Calculated properties

Ra4AcIr3O12 [C2/m, No. 12]
functional: r2SCAN
number of 6d electrons per actinium atom in filled states: 1.4
centroid of the occupied Ac 6d PDOS (E_VBM = 0): -3.85 eV
number of 5f electrons per actinium atom in filled states: 0.6
centroid of the occupied Ac 5f PDOS (E_VBM = 0): -3.14 eV
number of 5d electrons per iridium atom in filled states: 6.6
centroid of the occupied Ir 5d PDOS (E_VBM = 0): -4.09 eV

BaEr2CuO5 [Pnma, No. 62]
functional: LDA
lattice constant a: 11.864 angstrom
length of lattice vector b: 5.522 angstrom
c-axis lattice parameter: 6.943 angstrom
expt.: a = 12.142, b = 5.646, c = 7.107 Å (diffraction, on the paper's own axes)

Ca3CdO4 [Pmmn]
functional: HSE06
calculated smallest direct gap: 3.74 eV
ρ_calc: 3.83 g/cm3
decomposition energy ΔEd (compound minus competing phases): 61 meV/atom

Hf6ZnAl2 [P-62m, No. 189]
functional: r2SCAN
worst-axis resistivity scaling figure of merit ρ0 × λ: 57.1 ×10⁻¹⁶ Ω m²

AgCuAl2Se4 [I-42m, No. 121], (1 0 3) surface plane, outermost layer half a plane of Ag, subsurface Se, from the bulk band edges
functional: r2SCAN
VBM depth below vacuum: 5.2 eV

Tl3YAc2Se6 [C2/m, No. 12]
functional: r2SCAN+rVV10
mean atoms-in-molecules (AIM) basin volume for Tl: 32.4 Å^3
mean atoms-in-molecules (AIM) basin volume for Y: 15.7 Å^3
mean atoms-in-molecules (AIM) basin volume for Ac: 25.8 Å^3
mean atoms-in-molecules (AIM) basin volume for Se: 36.7 Å^3

Sc2Au6Zn [P4_2/mnm, No. 136]
functional: r2SCAN
electric field gradient Vzz at Sc: -0.54 ×10²¹ V/m²
EFG asymmetry parameter η at the Sc site: 0.82
abs(CQ) for Sc: 2.88 MHz
highest pure quadrupole resonance frequency of scandium: 0.571 MHz
electric field gradient Vzz at Zn: -1.96 ×10²¹ V/m²
EFG asymmetry parameter η at the Zn site: 0.71

La2Al3Si [Pmm2, No. 25]
functional: r2SCAN
V/N: 24 Å³/atom

Ni9Pd2Pt [P4/mmm, No. 123]
functional: r2SCAN
magnitude of ms(Ni) with SOC: 0.91 μ_B
magnitude of ms(Pd) with SOC: 0.31 μ_B
magnitude of ms(Pt) with SOC: 0.39 μ_B
net μ_spin (SOC): 8.52 μB per formula unit

zinc-blende InAs [F-43m], S on As's site
functional: DD-RSH-CAM
remark: further charges may be stable
transition level ε(+/0) measured from the VBM: 0.47 eV
transition level ε(+/0) measured down from the CBM: 0.00 eV

IrOsSb4C6O6F26 [P1, No. 1]
functional: HSE06
calculated band gap Eg: 2.0 eV

Mn7C3 [Pnma, No. 62]
functional: r2SCAN
ρ_calc: 6.83 g/cm3
expt.: density 7.356 g/cm³ (X-ray)